BrCsF3Sb (space group No. 2); DFT-HSE06; calculated bandgap energy 4.9 eV
Ca5O15Ta4 (space group No. 165), electron carriers; HSE06 + SOC; thermoelectric power at 600 K and a carrier density of 1e+18 cm⁻³ -681 μV K⁻¹; thermoelectric power at 600 K and a carrier density of 1e+19 cm⁻³ -484 μV K⁻¹; thermoelectric power at 600 K and a carrier density of 1e+20 cm⁻³ -295 μV K⁻¹; thermoelectric power at 600 K and a carrier density of 1e+21 cm⁻³ -154 μV K⁻¹
Sb2SiV4 (space group No. 140); DFT-r2SCAN; mean atomic volume 17 Å^3/atom
Mg4O5Zn (space group No. 139); DFT-PBEsol; elastic tensor component C13 104.8 GPa; elastic tensor component C33 291.0 GPa; elastic tensor component C44 129.8 GPa; ν_H 0.222; longitudinal wave speed c_L in a polycrystal 8.616 km/s; transverse wave speed c_T in a polycrystalline solid 5.152 km/s
KMnP (space group P4/nmm); r2SCAN and HSE06; static dielectric constant 10
In3Pt2RhY3 (space group No. 189); DFT-r2SCAN; 450 nm reflectance 50 %; 550 nm reflectance 42 %; 633 nm reflectance 47 %; 650 nm reflectance 47 %
cubic CsPbCl3 (110)/cubic ZnSe (110) heterojunction; r2SCAN+rVV10 with HSE06 band edges; VBM of CsPbCl3 relative to ZnSe -0.0867 eV; CBM of CsPbCl3 relative to ZnSe -0.876 eV
chromium(V) fluoride (CrF5) (space group No. 15); r2SCAN+U+rVV10 shifted to the HSE06 gap; calculated excess of the optical onset over the energy gap 0.16 eV; direct absorption onset at α = 10 μm⁻¹ 2.66 eV; direct absorption coefficient at 589 nm 0.00 per μm; η_max of an ideal 0.5 μm thick solar cell (direct transitions only) 8.6 %
silver gallium germanium sulfide (AgGaGeS4) (space group No. 82); DFT-r2SCAN; bulk modulus K 40 GPa
lacunar spinel GaSe8V4 (space group No. 216); DFT-HSE06; calculated min. direct gap 1.07 eV; vs measured: band gap = 0.17 eV (cubic lacunar spinel, single crystal, 300 K, infrared reflectivity)
reidite (zirconium(IV) silicate) (space group No. 88), 300 K; DFT-r2SCAN; lattice contribution to the thermal conductivity 16 W/(m·K); isotopically pure lattice thermal conductivity 17 W/(m·K); κ_L at 100 nm grain size 9.9 W/(m·K); lattice thermal diffusivity (D_lat) 5.9 mm²/s; isochoric heat capacity Cv 2.76 MJ/(m³ K); heat-capacity-weighted anharmonic phonon linewidth as a percentage of frequency 0.84; vs measured: ZrSiO4 (zircon, I41/amd): thermal conductivity = 5.1 W/(m K) (298 K)
Ga13Pt2 (space group No. 2); DFT-r2SCAN; plasma energy 5.06 eV; v_F,rms 7.76 ×10⁵ m/s; resistivity–mean free path product (ρλ) 16.0 ×10⁻¹⁶ Ω m²; minimum unscreened plasma frequency 4.07 eV; highest plasma frequency ω_p in any direction 5.72 eV; ρλ along the most favorable axis 13.0 ×10⁻¹⁶ Ω m²
BaH2P2O6·2H2O (space group No. 20); r2SCAN shifted to the HSE06 gap; direct absorption onset at α = 1 μm⁻¹ 7.40 eV; calculated excess of the optical onset over the energy gap 0.37 eV; direct absorption onset at α = 10 μm⁻¹ 7.53 eV; direct absorption coefficient at 589 nm 0.00 per μm; η_max of an ideal 0.5 μm thick solar cell (direct transitions only) 0.0 %
magnesium monosulfide (MgS) (space group No. 160); DFT-r2SCAN; electron band mass 0.29 m₀
lithium rubidium molybdate (RbLiMoO4) (space group No. 173); DFT-r2SCAN (remark: doubtful: the cell is unstable against strain in DFT); elastic tensor component C44 10.88 GPa; ν_H 0.310; longitudinal wave speed c_L in a polycrystal 3.610 km/s; transverse wave speed c_T in a polycrystalline solid 1.893 km/s; Debye temperature from elastic wave velocities 240.7 K
O6PuRa2Yb (space group No. 225); r2SCAN+U; electric field gradient (EFG) V_zz at radium nuclei 0.155 ×10²¹ V/m²; radium electric field gradient (EFG) asymmetry parameter 0.11; electric field gradient (EFG) V_zz at oxygen nuclei 1.81 ×10²¹ V/m²; oxygen electric field gradient (EFG) asymmetry parameter 0.04; O quadrupolar coupling constant C_Q (absolute value) 1.12 MHz; highest-frequency O NQR line 0.336 MHz